Crystal & Symmetry & Case & Functional & Remark & Result & measured \\
\hline
Au2 O16 S4 Sr1 & Fddd & - & r2SCAN & - & S$_{vib}$(50 K) 67 J/(mol K); S$_{vib}$(100 K) 161 J/(mol K); S$_{vib}$(200 K) 322 J/(mol K); S$_{vib}$(298 K) 455 J/(mol K); S$_{vib}$(600 K) 759 J/(mol K); S$_{vib}$(1000 K) 1024 J/(mol K) & - \\
O9 Si3 Sr1 Ti1 & P$\bar{6}$c2 & - & r2SCAN & - & S$_{vib}$(50 K) 15 J/(mol K); S$_{vib}$(100 K) 56 J/(mol K); S$_{vib}$(200 K) 146 J/(mol K); S$_{vib}$(298 K) 225 J/(mol K); S$_{vib}$(600 K) 413 J/(mol K); S$_{vib}$(1000 K) 575 J/(mol K) & - \\
Ga2 Mg1 Sr1 & Pnma & - & r2SCAN & - & ΔE$_{hull}$ 30 meV per atom; E$_{coh}$ per atom 2.74 eV per atom; total DOS at the Fermi energy 0.42 per eV per atom; bare Sommerfeld coefficient 3.96 mJ/(mol K²); crystallographic density D$_{x}$ 4.18 g/cm3 & - \\
Cr1 Nb2 Se6 & P$\bar{1}$ & - & r²SCAN+rVV10 & - & ΔE$_{hull}$ 39 meV per atom; E$_{coh}$ per atom 4.60 eV per atom; total DOS at the Fermi energy 0.17 per eV per atom; bare Sommerfeld coefficient 3.69 mJ/(mol K²); crystallographic density D$_{x}$ 5.78 g/cm3 & - \\
glassy Si$_{0.41}$Al$_{0.38}$Ca$_{0.21}$O$_{0.64}$N$_{0.64}$ & - & - & r²SCAN+rVV10 & a learned potential made the glass & vibrational entropy S$_{vib}$ at 300 K 1.62 k_B per atom; zero-point energy (ZPE) 94.0 meV per atom & - \\
Ag1 Al2 Mg1 & Cmcm & - & r2SCAN & - & ΔE$_{hull}$ 35 meV per atom; E$_{coh}$ per atom 3.02 eV per atom; total DOS at the Fermi energy 0.28 per eV per atom; bare Sommerfeld coefficient 2.64 mJ/(mol K²); crystallographic density D$_{x}$ 4.24 g/cm3 & - \\
Sr2MoO4 & Fmmm & - & PBEsol+DMFT & - & linear specific heat coefficient γ 12.285 mJ/(mol K²) & Sr2MoO4 (I4/mmm): Sommerfeld coefficient 11.97 mJ/(mol K²) (below 10 K, by heat-pulse calorimetry, on a polycrystal) \\
Mg1 Pb1 S1 Se1 & R3m & - & r2SCAN & - & standard entropy at 298.15 K 155.48 J/(mol K) & - \\
Ca3 F3 N1 & Pm$\bar{3}$m & - & r2SCAN & - & min. optical phonon freq. at Γ (imag. as negative) 138.1 cm^-1; directionally averaged linear coefficient of thermal expansion (CTE) at 300 K 11.47 ×10⁻⁶ K⁻¹; Grüneisen coefficient at a temperature of 300 K 1.237; C$_{p}$(300 K) 154.00 J/(mol K); standard entropy at 298.15 K 167.16 J/(mol K) & - \\
Cu3 Ni3 Pd4 Rh2 & I4/mmm & - & PBEsol+DMFT & - & linear specific heat coefficient γ 83.32 mJ/(mol K²) & - \\
Sc2VC2 & C2/c & - & r2SCAN & - & ΔE$_{hull}$ 0.0 meV per atom; E$_{coh}$ per atom 6.24 eV per atom; total DOS at the Fermi energy 0.44 per eV per atom; bare Sommerfeld coefficient 5.25 mJ/(mol K²); crystallographic density D$_{x}$ 4.03 g/cm3 & - \\
Zr2Ti & P-62m & - & r2SCAN & - & ΔE$_{hull}$ 64 meV per atom; E$_{coh}$ per atom 5.29 eV per atom; total DOS at the Fermi energy 0.63 per eV per atom; bare Sommerfeld coefficient 4.44 mJ/(mol K²); crystallographic density D$_{x}$ 5.92 g/cm3 & - \\
Ag1 Mg4 Pd2 Rh1 & R$\bar{3}$m & -1.5% biaxial strain in the (11-20) plane & PBEsol+DMFT & - & linear specific heat coefficient γ 9.216 mJ/(mol K²) & - \\
Cs2Mn3S4 & Ibam & - & r²SCAN+rVV10 & - & C$_{V}$ at 50 K 77.4 J/(mol K); C$_{V}$ at 100 K 139.5 J/(mol K); C$_{V}$ at 200 K 192.6 J/(mol K); C$_{V}$ at 298 K 208.8 J/(mol K); C$_{V}$ at 600 K 220.5 J/(mol K); C$_{V}$ at 1000 K 223.2 J/(mol K) & - \\
MgRuSn4 & I4/mcm & - & r2SCAN & - & C$_{V}$ at 50 K 55.2 J/(mol K); C$_{V}$ at 100 K 106.8 J/(mol K); C$_{V}$ at 200 K 136.2 J/(mol K); C$_{V}$ at 298 K 143.4 J/(mol K); C$_{V}$ at 600 K 148.2 J/(mol K); C$_{V}$ at 1000 K 148.8 J/(mol K) & - \\
Ag1 O8 Sc1 Te2 & Cmmm & - & r2SCAN & - & C$_{V}$ at 50 K 40 J/(mol K); C$_{V}$ at 100 K 97 J/(mol K); C$_{V}$ at 200 K 185 J/(mol K); C$_{V}$ at 298 K 232 J/(mol K); C$_{V}$ at 600 K 278 J/(mol K); C$_{V}$ at 1000 K 292 J/(mol K) & - \\
Ni4 Pt3 Ti1 & I4/mmm & - & r2SCAN & - & ΔE$_{hull}$ 87 meV per atom; E$_{coh}$ per atom 5.42 eV per atom; total DOS at the Fermi energy 0.64 per eV per atom; bare Sommerfeld coefficient 12.08 mJ/(mol K²); crystallographic density D$_{x}$ 14.03 g/cm3; formation enthalpy with spin-orbit coupling -0.371 eV per atom & - \\
Ge6 Mo1 V2 & C222 & - & PBEsol+DMFT & - & linear specific heat coefficient γ 13.806 mJ/(mol K²) & - \\
Na2TiOS2 & P21/c & - & r2SCAN & - & C$_{V}$ at 50 K 34.2 J/(mol K); C$_{V}$ at 100 K 78.0 J/(mol K); C$_{V}$ at 200 K 115.2 J/(mol K); C$_{V}$ at 298 K 130.2 J/(mol K); C$_{V}$ at 600 K 144.0 J/(mol K); C$_{V}$ at 1000 K 147.6 J/(mol K) & - \\
As4 Pd5 Sr2 & Fmmm & - & r2SCAN & - & ΔE$_{hull}$ 106 meV per atom; E$_{coh}$ per atom 3.94 eV per atom; total DOS at the Fermi energy 0.40 per eV per atom; bare Sommerfeld coefficient 10.4 mJ/(mol K²); crystallographic density D$_{x}$ 7.39 g/cm3 & - \\
Al1 Ge1 Tm1 & Cmcm & - & r2SCAN & - & ΔE$_{hull}$ 0.0 meV per atom; total DOS at the Fermi energy 0.25 per eV per atom; bare Sommerfeld coefficient 1.74 mJ/(mol K²); crystallographic density D$_{x}$ 7.64 g/cm3 & - \\
Hf3 Mn2 Si3 & Cmcm & - & r2SCAN & - & ΔE$_{hull}$ 43 meV per atom; E$_{coh}$ per atom 5.66 eV per atom; total DOS at the Fermi energy 0.54 per eV per atom; bare Sommerfeld coefficient 10.16 mJ/(mol K²); crystallographic density D$_{x}$ 9.48 g/cm3; formation enthalpy with spin-orbit coupling -0.715 eV per atom & - \\
Mn1 Si1 Zr1 & Pnma & - & r2SCAN & - & C$_{V}$ at 50 K 9.9 J/(mol K); C$_{V}$ at 100 K 34.2 J/(mol K); C$_{V}$ at 200 K 58.5 J/(mol K); C$_{V}$ at 298 K 66.6 J/(mol K); C$_{V}$ at 600 K 72.6 J/(mol K); C$_{V}$ at 1000 K 74.1 J/(mol K) & - \\
Ag1 La4 Mg1 & P4/mmm & - & r2SCAN & - & ΔE$_{hull}$ 12 meV per atom; E$_{coh}$ per atom 3.51 eV per atom; total DOS at the Fermi energy 0.92 per eV per atom; bare Sommerfeld coefficient 13.02 mJ/(mol K²); crystallographic density D$_{x}$ 5.86 g/cm3 & - \\